Q: What does r²SCAN give for Cr2RhPt2 (I4/mmm)?
A: The G-modulus is 112 GPa and the modulus of elasticity is 285 GPa.

Q: What does r²SCAN give for PtZnGa (P42/mmc)?
A: The G-modulus is 14 GPa and the modulus of elasticity is 41 GPa.

Q: What does r²SCAN give for GaPOSe3 (P1)?
A: The G-modulus is 16.9 GPa, the modulus of elasticity is 41.2 GPa, the Poisson coefficient is 0.22, the density is 4.02 g/cm^3, the modulus of hydrostatic compression is 22.0 GPa and the universal anisotropy index A^U is 2.3.

Q: What does r²SCAN+rVV10 give for C9H9NO4 (P-1)?
A: The G-modulus is 5.5 GPa, the modulus of elasticity is 14.3 GPa, the Poisson coefficient is 0.31, the density is 1.55 g/cm^3, the modulus of hydrostatic compression is 11.5 GPa and the universal anisotropy index A^U is 3.3.

Q: What does r²SCAN+rVV10 give for C6H22N4O16P4Zn4 (P-1)?
A: The G-modulus is 21.6 GPa, the modulus of elasticity is 56.2 GPa, the Poisson coefficient is 0.30, the density is 2.74 g/cm^3, the modulus of hydrostatic compression is 44.9 GPa and the universal anisotropy index A^U is 1.3.

Task: estimate the r²SCAN+rVV10 result for nitronium nitrate (N2O5) (P63/mmc).
Answer: G-modulus 11.2 GPa, modulus of elasticity 29.6 GPa, Poisson coefficient 0.31, density 2.27 g/cm^3, modulus of hydrostatic compression 25.3 GPa and universal anisotropy index A^U 0.57
As measured, it has a density of 2 g/cm³ (hexagonal, 291 K).

Task: estimate the r²SCAN result for SrThPd6 (P4/mmm).
Answer: G-modulus 48 GPa and modulus of elasticity 125 GPa

Task: estimate the r²SCAN+rVV10 result for Na7AgPd4Te7Se (Cm).
Answer: G-modulus 11.5 GPa and modulus of elasticity 31 GPa

Q: What does r²SCAN give for MnCoSn4 (P4/mcc)?
A: The G-modulus is 41 GPa and the modulus of elasticity is 103 GPa.

Task: estimate the r²SCAN+D4 result for LiCdBi (F-43m).
Answer: G-modulus 20 GPa and modulus of elasticity 52 GPa

Q: What does r²SCAN+rVV10 give for Ba2Cu2USe5 (C2/m)?
A: The G-modulus is 27.4 GPa, the modulus of elasticity is 69.6 GPa, the Poisson coefficient is 0.27, the density is 6.66 g/cm^3, the modulus of hydrostatic compression is 50.7 GPa and the universal anisotropy index A^U is 0.49.

Q: What does r²SCAN give for LiSr2TcH6 (P-3m1)?
A: The G-modulus is 22.8 GPa, the modulus of elasticity is 57.1 GPa, the Poisson coefficient is 0.25, the density is 3.95 g/cm^3, the modulus of hydrostatic compression is 36.8 GPa and the universal anisotropy index A^U is 4.3.

Q: What does r²SCAN give for CrTi3S6 (R-3)?
A: The G-modulus is 55 GPa and the modulus of elasticity is 128 GPa.

Q: What does r²SCAN give for YScZr2 (Amm2)?
A: The G-modulus is 39.6 GPa, the modulus of elasticity is 98.6 GPa, the Poisson coefficient is 0.24, the density is 5.09 g/cm^3, the modulus of hydrostatic compression is 64.1 GPa and the universal anisotropy index A^U is 0.36.

Q: What does r²SCAN give for Sc3TiC2 (Pmma)?
A: The G-modulus is 63 GPa and the modulus of elasticity is 156 GPa.

Q: What does r²SCAN give for LaRh3Al2 (P6/mmm)?
A: The G-modulus is 73.7 GPa, the modulus of elasticity is 189 GPa, the Poisson coefficient is 0.28, the density is 7.97 g/cm^3, the modulus of hydrostatic compression is 146 GPa and the universal anisotropy index A^U is 0.12.

Task: estimate the r²SCAN result for ordered Sc0.5Al0.5N (Pna21).
Answer: G-modulus 67 GPa and modulus of elasticity 177 GPa

Q: What does r²SCAN give for MgPd3Al2 (P4/mmm)?
A: The G-modulus is 53.8 GPa, the modulus of elasticity is 142 GPa, the Poisson coefficient is 0.32, the density is 7.44 g/cm^3, the modulus of hydrostatic compression is 133 GPa and the universal anisotropy index A^U is 1.0.

Q: What does r²SCAN+rVV10 give for Ba5In4Te4Se7 (Imm2)?
A: The G-modulus is 14.3 GPa, the modulus of elasticity is 37.4 GPa, the Poisson coefficient is 0.31, the density is 5.40 g/cm^3, the modulus of hydrostatic compression is 32.6 GPa and the universal anisotropy index A^U is 1.4.

Task: estimate the r²SCAN result for CrRhPt14 (P4/mmm).
Answer: G-modulus 77.1 GPa, modulus of elasticity 210 GPa, Poisson coefficient 0.36, density 19.8 g/cm^3, modulus of hydrostatic compression 258 GPa and universal anisotropy index A^U 0.16

Q: What does r²SCAN give for CoRh5Al4 (P4/mmm)?
A: The G-modulus is 113 GPa, the modulus of elasticity is 289 GPa, the Poisson coefficient is 0.27, the density is 8.61 g/cm^3, the modulus of hydrostatic compression is 214 GPa and the universal anisotropy index A^U is 0.08.

Task: estimate the r²SCAN result for Sr2MgZn3 (Imm2).
Answer: G-modulus 12.8 GPa, modulus of elasticity 34.1 GPa, Poisson coefficient 0.33, density 4.00 g/cm^3, modulus of hydrostatic compression 33.3 GPa and universal anisotropy index A^U 0.57

Q: What does r²SCAN+rVV10 give for Ga4SbAs2P (Pmn21)?
A: The G-modulus is 46 GPa and the modulus of elasticity is 113 GPa.

Task: estimate the r²SCAN result for MgNiIr (Imma).
Answer: G-modulus 76.9 GPa, modulus of elasticity 202 GPa, Poisson coefficient 0.31, density 10.5 g/cm^3, modulus of hydrostatic compression 174 GPa and universal anisotropy index A^U 0.41

Q: What does r²SCAN give for Ir3InB (R-3m)?
A: The G-modulus is 92.1 GPa, the modulus of elasticity is 243 GPa, the Poisson coefficient is 0.32, the density is 16.2 g/cm^3, the modulus of hydrostatic compression is 221 GPa and the universal anisotropy index A^U is 0.68.

Q: What does r²SCAN give for PdSnAs (P21/c)?
A: The G-modulus is 39.7 GPa, the modulus of elasticity is 105 GPa, the Poisson coefficient is 0.32, the density is 8.11 g/cm^3, the modulus of hydrostatic compression is 93.2 GPa and the universal anisotropy index A^U is 3.1.

Q: What does r²SCAN give for MgCuAgAu (F-43m)?
A: The G-modulus is 23.0 GPa, the modulus of elasticity is 64.4 GPa, the Poisson coefficient is 0.40, the density is 10.3 g/cm^3, the modulus of hydrostatic compression is 109 GPa and the universal anisotropy index A^U is 23.

Q: What does r²SCAN give for YNi2B2C (I4/mmm)?
A: The G-modulus is 81.6 GPa, the modulus of elasticity is 215 GPa, the Poisson coefficient is 0.32, the density is 6.18 g/cm^3, the modulus of hydrostatic compression is 194 GPa and the universal anisotropy index A^U is 0.38.
In experiments on it, the bulk modulus is 200 GPa (298 K, compression under pressure).

Q: What does r²SCAN+rVV10 give for CrAsSe3 (Pnma)?
A: The G-modulus is 22.2 GPa, the modulus of elasticity is 54.8 GPa, the Poisson coefficient is 0.23, the density is 5.37 g/cm^3, the modulus of hydrostatic compression is 30.3 GPa and the universal anisotropy index A^U is 1.4.

Task: estimate the r²SCAN result for Ni3Sn4 (C2/m).
Answer: G-modulus 55.4 GPa, modulus of elasticity 143 GPa, Poisson coefficient 0.29, density 8.71 g/cm^3, modulus of hydrostatic compression 112 GPa and universal anisotropy index A^U 0.38
In the lab, Ni3Sn4 (C2/m) shows a shear modulus of 50 GPa (293 K, from Young's modulus and Poisson's ratio measured in compression), a Young's modulus of 133.3 GPa (monoclinic), a Poisson's ratio of 0.33 (static compression test) and a density of 8.65 g/cm³ (298 K).

Task: estimate the r²SCAN+rVV10 result for LaBi3Se6 (P21/m).
Answer: G-modulus 16.7 GPa, modulus of elasticity 44.1 GPa, Poisson coefficient 0.32, density 7.04 g/cm^3, modulus of hydrostatic compression 39.2 GPa and universal anisotropy index A^U 1.1

Q: What does r²SCAN+rVV10 give for C8H12FeN2O4S (Pmc21)?
A: The G-modulus is 11.0 GPa, the modulus of elasticity is 30.0 GPa, the Poisson coefficient is 0.37, the density is 1.90 g/cm^3, the modulus of hydrostatic compression is 34.4 GPa and the universal anisotropy index A^U is 5.1.